First-principles data

crystal	space group	system	theory	remark	calculated E_g [eV]	expt.
Na2InPuI6	R3	-	HSE06	-	2.06	-
RbMnSn₂Cl₈	P1̄	-	HSE06	-	1.43	-
ordered Co₂Ge₀.₅Si₀.₅	P4/mmm	on the lattice of Pt4GeSi	MS0	-	0.00	-
K₂HgO₂	I4/mmm	-	HSE06	-	3.39	-
Tb₂Te₃	Fddd	-	an optimally tuned hybrid	4f levels left out	1.55	-
filled β-cristobalite-type CsTaN₂	-	-	HSE06	-	3.14	band gap = 2.2 eV (powder, diffuse reflectance)
CsNa2F3	Immm	(010) surface, 6.9 Å film	HSE06	-	6.41	-
KLu₃F₁₀	P6₃mc	-	HSE06	-	9.32	-
La₅CS₄(110) surface	I4/m	12.9 Å film	vdW-DF2	-	0.00	-
BeSnAsP	I2₁2₁2₁	-	GW (G₀W₀@r²SCAN)	-	1.56	-
Rb₂O	-	thin (101̄0)-oriented layer, about 14 Å thick, with K for the outermost Rb	HSE06	-	0.98	-
MgSi0.875Ge0.125P2	I-42d	random alloy	HSE06	-	2.00	-